Computed values

Crystal; Space group; Case; Method; Volume per atom [A^3/atom]; measured
Sc2MnZrO6; R3; -; DFT-r2SCAN; 12.0; -
alpha-aluminum(III) oxide; R-3c, #167; -; DFT-r2SCAN; 8.5; volume = 8.47 Å³/atom (diffraction)
CaAg2SnSe4; I-42m, #121; -; PET-OMat-S (machine-learned potential); 30.2; -
Sn2PtSe6; P-31m, #162; -; r2SCAN+rVV10; 25.2; -
CuAlF4; P21/c; -; DFT-r2SCAN; 12.7; -
PdSb2; Pnnm; -; DFT-r2SCAN; 23.9; PdSb2 (Pa-3): volume = 22.45 Å³/atom (diffraction)
Ni2Sb2Se5; P2/m, #10; -; r2SCAN+rVV10; 22.0; -
Y2Ir4GaSi3; P-4m2, #115; -; DFT-r2SCAN; 16.8; -
PtCuAl; Imm2, #44; -; DFT-r2SCAN; 13.5; -
Co6Zn3Al2Ga; Cmmm, #65; -; PET-OMat-S (machine-learned potential); 11.8; -
Sc11Zn4Al9; Cmmm, #65; -; DFT-r2SCAN; 18.8; -
Cd3ZnTe4; Amm2; +3% uniaxial strain along [100]; DFT-PBEsol; 32.8; -
B2 MoW; Pm-3m; -; SevenNet-0 (machine-learned potential); 16.1; -
Rb4NaNp3O12; I4/mmm, #139; -; r2SCAN+U; 16.2; -
Ca4As2HBr; R-3m, #166; R-3m ordering, 40% unlike pairs; PET-OMat-S (machine-learned potential); 25.8; -
gallium monosulfide (GaS); R3m, #160; under biaxial strain of +3% in the (0001) plane; PET-OMat-S+D3(BJ) (machine-learned potential); 22.4; unstrained GaS (P63/mmc): volume = 21.57 Å³/atom (diffraction)
HfNbSe2Te2; P-3m1, #164; -; r2SCAN+D3(BJ); 25.8; -
Y2Mg6Zr; P6/mmm, #191; -; DFT-r2SCAN; 24.8; -
ScRu2B3; Cmcm, #63; -; DFT-r2SCAN; 10.5; -
Sr3Zn4; Immm, #71; -; DFT-r2SCAN; 28.8; -
Pt2Cu3Al5; P4/mmm, #123; [110] axis strained uniaxially by +1.2%; DFT-PBEsol; 13.6; -
ErInO3; Ibca, #73; -; DFT-r2SCAN; 13.7; -
RbLi2CuSe2; I4/mmm, #139; -; r2SCAN+rVV10; 24.2; -
Pt3TeS2Se3; Cm, #8; [010] axis strained uniaxially by -1%; rVV10; 21.8; -
NbAuAl; P63/mmc, #194; -; r2SCAN-L; 16.8; -
Sc2In2AlN5; R-3m; -; DFT-r2SCAN; 11.3; -
MgRh2Al; Fm-3m; -; MACE-MPA-0 (machine-learned potential); 14.3; -
distrontium stannate (Sr2SnO4); I4/mmm, #139; at 15 gigapascals; MACE-MPA-0 (machine-learned potential); 13.8; -
LuNi3Si2; P6/mmm, #191; under biaxial strain of +1.5% in the (0001) plane; DFT-PBEsol; 13.5; -
La2Mn12P7; P-6, #174; -; DFT-r2SCAN; 15.1; -
La2Rh4GaGe3; P-4m2, #115; -; DFT-r2SCAN; 18.6; -
Ba2ZnNbO6; Fm-3m, #225; -; DFT-r2SCAN; 13.6; -